{"compound": "B1 Mg1", "space_group": "P63/mmc", "method": "r²SCAN", "lowest plasma energy ħω_p over all polarisations [eV]": 4.22}
{"compound": "wurtzite CuCl", "experiment": "volume 21.25 Å³/atom (diffraction)", "method": "vdW-DF", "average volume per atom [Å3/atom]": 22.2}